{"compound": "tetragonal Au2H6KNa", "space_group": "No. 119", "method": "r2SCAN", "E_form [eV/atom]": -0.18}
{"compound": "hexagonal rhodium aluminide", "space_group": "No. 194", "expt.": "RhAl (Pm-3m): formation enthalpy = -212.7 kJ/mol (powder, direct synthesis calorimetry)", "method": "rev-vdW-DF2", "E_form [eV/atom]": -0.71}